Computed values

## InPuO4 [Cmmm]
r2SCAN+U results
energy above hull: 93 meV/atom
density: 8.54 g/cm³

## TlIO3 [R3m], free carriers (electrons)
r2SCAN + SOC results
Seebeck coefficient at 300 K (doping 1e+18 per cm³): -417 μV/K
Seebeck coefficient at 300 K (doping 1e+19 per cm³): -223 μV/K
Seebeck coefficient at 300 K (doping 1e+20 per cm³): -72 μV/K

## amorphous As0.23Sb0.34Se0.43
DFT-r2SCAN results
remark: a learned potential made the glass
static dielectric constant: 25.159

## Ni11As8 [P41212]
DFT-r2SCAN results
calculated band gap: 0.00 eV

## Rb4HCl2F [P2/m]
DFT-HSE06 results
calculated band gap: 5.04 eV

## CdPd3O4 [Pm-3n], free carriers (electrons)
r2SCAN + SOC results
remark: The undoped crystal's own electrons and holes change the coefficient by 10 μV/K or more up to 10²¹ per cm³ at 300 K, up to 10²¹ at 600 K and up to 10²¹ at 900 K, and the second set's often at heavier doping and lower temperature too. Those values, of which some even have their sign reversed, hang on the overlap, and on giving electrons and holes the same relaxation time. r2SCAN can close a real gap
Seebeck coefficient at 900 K (doping 1e+18 per cm³): 24 μV/K
Seebeck coefficient at 900 K (doping 1e+19 per cm³): 24 μV/K
Seebeck coefficient at 900 K (doping 1e+20 per cm³): 17 μV/K
Seebeck coefficient at 900 K (doping 1e+21 per cm³): -40 μV/K

## Ni2Cu2Al3 [R3m]
DFT-r2SCAN results
volume: 12.7 Å³ per atom

## V2ZrS4Te2 [P-3m1]
DFT (LDA) results
net magnetic moment: 0.24 μB per atom

## Ho2RuB6 [Pbam], neutral Ru vacancy, Ru-rich
DFT-r2SCAN results
unrelaxed formation energy: 3.81 eV
change of net moment without 4f moments: 0.0 μB

## Sr7AuGa16Te16Se16 [P2]
DFT-r2SCAN results
largest atomic moment: 0.23 μB
magnetisation: 0.00 T
lead of parallel spins over the best other order: -12 meV per magnetic atom

## Sr2SnSi2 [Cmmm]
DFT-r2SCAN results
field gradient Vzz (Sr): 2.58 ×10²¹ V/m²
field gradient's asymmetry (Sr): 0.23
quadrupole coupling size (Sr): 19.0 MHz
highest NQR line (Sr): 3.15 MHz
field gradient Vzz (Sn): -23.6 ×10²¹ V/m²
field gradient's asymmetry (Sn): 0.73

## MoN2F4 [P-1], at 2 GPa
r2SCAN+rVV10 results
lowest optical phonon at the zone centre (negative if imaginary): 38.53 cm⁻¹

## Mg8Zn [I4/mmm]
DFT-r2SCAN results
nearest neighbours (Mg–Mg): 3.02 Å
nearest neighbours (Mg–Zn): 3.06 Å

## Mo2B on a GaAs(110) substrate
DFT-r2SCAN results
interface energy: 1.62 J/m²

## KCa12Si4O18(SO4)2F [R-3m]
DFT-r2SCAN results
static dielectric constant: 8.9

## baddeleyite-type HfO2, interstitial H atom adjacent to an interstitial N atom
DFT-r2SCAN results
remark: H_i–N_i(-2) can rearrange into a lower defect; the host may rearrange around H_i–N_i(-2); H_i–N_i can rearrange into a lower defect
transition level above valence band (0/-2): 2.49 eV

## Ca2ZnN [Cmcm]
DFT-r2SCAN results
net magnetic moment: 0.00 μB per atom

## Y2ScSe4 [Imma]
r2SCAN+rVV10 results
permittivity at 633 nm (ε1): 4.8
permittivity at 633 nm (ε2): 1.1

## alpha-Cu7PSe6
DFT-r2SCAN results
energy above hull: 66 meV/atom
cohesive energy: 3.40 eV/atom
density: 6.12 g/cm³

## K2Co2PdO6 [C2/m]
r2SCAN+U results
energy above hull: 0.0 meV/atom
density: 4.89 g/cm³

## HfFeCoB2 [I-4m2]
r2SCAN + SOC results
orbital moments (spins along c, Co): 0.025 μB
orbital moments (spins along a, Fe): 0.063 μB
orbital moments (spins along a, Co): 0.049 μB

## NiCu3(211) surface [Pm-3m], spin-restricted
DFT-r2SCAN results
work function: 4.66 eV

## amorphous Ca0.6Si0.4O1.4/Si stack
dielectric-dependent PBE0 results
remark: a learned potential made the glass; this method failed its lab check
calculated insulator gap: 6.775 eV

## cubic C(110) on top of LaCuOSe(101)
r2SCAN+rVV10 results
shortest distance across: 1.99 Å

## Th6Mn23 [Fm-3m]
DFT-r2SCAN results
plasma frequency: 2.06 eV
rms Fermi velocity: 2.31 ×10⁵ m/s
resistivity times mean free path: 29.4 ×10⁻¹⁶ Ω m²
spin polarisation of current: 6 %

## palmierite-type Ba3Nb2O8 [R-3m]
r2SCAN+rVV10 results
volume: 17.1 Å³ per atom
expt.: volume 17.29 Å³/atom (diffraction)

## BrCl [Cmcm], biaxially strained by +0.5% in the (100) plane
PBE0 results
calculated smallest direct gap: 4.029 eV

## BaSrMgB2O6 [Cm]
vdW-DF-C09 results
mean electron effective mass: 0.48 electron masses

## Fe2TiSi [Fm-3m]
DFT-r2SCAN results
lattice thermal conductivity in its best direction at 300 K by the Boltzmann equation in r2SCAN: 78.58 W/(m K)
rise in the lattice thermal conductivity in r2SCAN at 300 K with one isotope of each element: 26.08 %

## Ca7Ag2Au2 [Imm2]
DFT-r2SCAN results
nearest neighbours (Ca–Au): 3.02 Å
nearest neighbours (Ca–Ag): 3.03 Å

## Ge(SO3)2 [P21/c], F on O's site, site 4e at 0.3 0.72 0.59
r2SCAN with HSE06 band edges results
zero phonon line (electron capture at charge +1): 2.68 eV
classical barrier to nonradiative capture (electron capture at charge +1): 0.01 eV

## ordered PdIn0.5Al0.5(331) surface [Fm-3m]
DFT-r2SCAN results
surface energy: 1.14 J/m²